Simulation summary

compound  space group  system  method  remark  result  expt.
Ca2CePaP4  P2/m  -  DFT-r2SCAN  -  convex hull distance ΔE_hull 22 meV atom⁻¹; energy of cohesion 5.04 eV/atom; DOS at the Fermi level 0.39 per eV per atom; bare electronic specific heat coefficient γ 7.44 mJ/(mol K²); calculated density 4.84 g/cm3; formation enthalpy with spin-orbit coupling -1.541 eV/atom  -
Cs2Au3Tl  Pmma, no. 51  -  DFT-r2SCAN  -  convex hull distance ΔE_hull 0.0 meV atom⁻¹; energy of cohesion 2.62 eV/atom; DOS at the Fermi level 0.06 per eV per atom; bare electronic specific heat coefficient γ 0.90 mJ/(mol K²); calculated density 9.26 g/cm3; formation enthalpy with spin-orbit coupling -0.326 eV/atom  -
Ca3CoIn3Sn2  P-62m, no. 189  -  DFT-r2SCAN  -  convex hull distance ΔE_hull 121 meV atom⁻¹; energy of cohesion 3.18 eV/atom; DOS at the Fermi level 0.24 per eV per atom; bare electronic specific heat coefficient γ 5.04 mJ/(mol K²); calculated density 5.68 g/cm3; formation enthalpy with spin-orbit coupling -0.437 eV/atom  -
A15 Nb3Ir  -  -  PBEsol+DMFT  -  γ 8.204 mJ/(mol K²)  -
Mn2Co2NiRhGa2  P-4m2, no. 115  -  DFT-r2SCAN  -  convex hull distance ΔE_hull 25 meV atom⁻¹; energy of cohesion 4.36 eV/atom; DOS at the Fermi level 0.35 per eV per atom; bare electronic specific heat coefficient γ 6.64 mJ/(mol K²); calculated density 8.94 g/cm3  -
Ag2CuF6  P2_1/c, no. 14  -  DFT-r2SCAN  -  convex hull distance ΔE_hull 47 meV atom⁻¹; energy of cohesion 3.12 eV/atom; DOS at the Fermi level 0.17 per eV per atom; bare electronic specific heat coefficient γ 3.69 mJ/(mol K²); calculated density 5.08 g/cm3  -
TiNiAl6  C2/m, no. 12  C2/m configuration, 83% heteroatomic pairs  PBEsol+DMFT  -  γ 10.448 mJ/(mol K²)  -
B2 ScIr  Pm-3m, no. 221  -  DFT-r2SCAN  -  Cv (T = 50 K) 12.8 J/(mol K); Cv (T = 100 K) 29.6 J/(mol K); Cv (T = 200 K) 42.6 J/(mol K); Cv (T = 298 K) 46.4 J/(mol K); Cv (T = 600 K) 49.0 J/(mol K); Cv (T = 1000 K) 49.6 J/(mol K)  -
α-V2O5  Pmmn  -  r2SCAN+rVV10  -  static-lattice bulk modulus 48 GPa; constant-pressure heat capacity at 300 K 125.3 J/(mol K); gravimetric heat capacity (T = 300 K) 0.689 kJ/(kg K)  bulk modulus = 50 GPa, heat capacity = 130.6 J/(mol K) (298.15 K)
Sc2MgRh3  P-3m1, no. 164  -  DFT-r2SCAN  -  convex hull distance ΔE_hull 0.0 meV atom⁻¹; energy of cohesion 5.29 eV/atom; DOS at the Fermi level 0.26 per eV per atom; bare electronic specific heat coefficient γ 3.66 mJ/(mol K²); calculated density 7.37 g/cm3  -
Cu9S8  Fm-3m, no. 225  -  DFT-r2SCAN  -  convex hull distance ΔE_hull 61 meV atom⁻¹; energy of cohesion 3.68 eV/atom; DOS at the Fermi level 0.97 per eV per atom; bare electronic specific heat coefficient γ 38.9 mJ/(mol K²); calculated density 4.89 g/cm3  Cu9S8 (yarrowite, P-3m1): density = 4.89 g/cm³ (calculated from X-ray cell)
gray arsenic (As)  -  -  r2SCAN+rVV10  -  convex hull distance ΔE_hull 0.0 meV atom⁻¹; energy of cohesion 3.06 eV/atom; DOS at the Fermi level 0.09 per eV per atom; bare electronic specific heat coefficient γ 0.21 mJ/(mol K²); calculated density 5.67 g/cm3  cohesive energy = 3 eV per atom (0 K), Sommerfeld coefficient = 0.19 mJ/(mol K²) (crystalline), density = 5700 kg/m³, or 5.7 g/cm³ (grey, rhombohedral)
MgMnTiS4  Imma  -  DFT-r2SCAN  -  vibrational entropy S_vib at T = 50 K 16.1 J/(mol K); vibrational entropy S_vib at T = 100 K 57.4 J/(mol K); vibrational entropy S_vib at T = 200 K 138.6 J/(mol K); vibrational entropy S_vib at T = 298 K 198.8 J/(mol K); vibrational entropy S_vib at T = 600 K 314.3 J/(mol K); vibrational entropy S_vib at T = 1000 K 402.5 J/(mol K)  -
La2Mo2C3  C2/m, no. 12  -  PBEsol+DMFT  -  γ 7.000 mJ/(mol K²)  -
Zr5AgSb3  P6_3/mcm, no. 193  -  DFT-r2SCAN  -  convex hull distance ΔE_hull 0.0 meV atom⁻¹; energy of cohesion 5.04 eV/atom; DOS at the Fermi level 0.49 per eV per atom; bare electronic specific heat coefficient γ 10.44 mJ/(mol K²); calculated density 7.99 g/cm3; formation enthalpy with spin-orbit coupling -0.716 eV/atom  -
Ti10NiSb5  I422, no. 97  -  DFT-r2SCAN  -  convex hull distance ΔE_hull 0.0 meV atom⁻¹; energy of cohesion 4.58 eV/atom; DOS at the Fermi level 0.69 per eV per atom; bare electronic specific heat coefficient γ 25.9 mJ/(mol K²); calculated density 6.70 g/cm3; formation enthalpy with spin-orbit coupling -0.567 eV/atom  -
amorphous Nb27Te73 oxide  -  -  r2SCAN+rVV10  a learned potential made the glass  vibrational entropy at 300 K 2.73 k_B per atom; zero-point energy per atom 64.5 meV atom⁻¹  -
CoNi2InSb  P-6m2, no. 187  -  PBEsol+DMFT  -  γ 17.520 mJ/(mol K²)  -
CaAuSi  Imm2, no. 44  -  DFT-r2SCAN  -  convex hull distance ΔE_hull 0.0 meV atom⁻¹; energy of cohesion 4.14 eV/atom; DOS at the Fermi level 0.29 per eV per atom; bare electronic specific heat coefficient γ 2.04 mJ/(mol K²); calculated density 7.33 g/cm3; formation enthalpy with spin-orbit coupling -0.766 eV/atom  -
ZnTi4N3  P63/mmc  -  DFT-r2SCAN  -  convex hull distance ΔE_hull 26 meV atom⁻¹; energy of cohesion 5.87 eV/atom; DOS at the Fermi level 0.53 per eV per atom; bare electronic specific heat coefficient γ 10.08 mJ/(mol K²); calculated density 5.53 g/cm3  -
AlB2-type chromium diboride (CrB2)  P6/mmm, no. 191  -  DFT-r2SCAN  -  volume V at T = 300 K 7.93 Å3/atom; density ρ at T = 300 K 5.14 g/cm3; static-lattice bulk modulus 223 GPa; volumetric elastic modulus at 0 K 214 GPa; volumetric elastic modulus at 300 K 212 GPa; constant-pressure heat capacity at 300 K 48.0 J/(mol K)  volume = 7.82 Å³/atom (diffraction), density = 5.22 g/cm³ (pycnometry), bulk modulus = 230 GPa (powder, high-pressure X-ray diffraction), heat capacity = 52.5 J/(mol K)
1T-vanadium diselenide (VSe2)  P-3m1, no. 164  -  PBEsol+DMFT  -  γ 11.913 mJ/(mol K²)  -
Ba3PdAg2  Pnma, no. 62  -  DFT-r2SCAN  -  convex hull distance ΔE_hull 11 meV atom⁻¹; energy of cohesion 3.02 eV/atom; DOS at the Fermi level 0.45 per eV per atom; bare electronic specific heat coefficient γ 6.30 mJ/(mol K²); calculated density 5.75 g/cm3  -
LaPtAu4  R3m, no. 160  -  DFT-r2SCAN  -  convex hull distance ΔE_hull 11 meV atom⁻¹; energy of cohesion 4.51 eV/atom; DOS at the Fermi level 0.55 per eV per atom; bare electronic specific heat coefficient γ 7.80 mJ/(mol K²); calculated density 15.59 g/cm3; formation enthalpy with spin-orbit coupling -0.615 eV/atom  -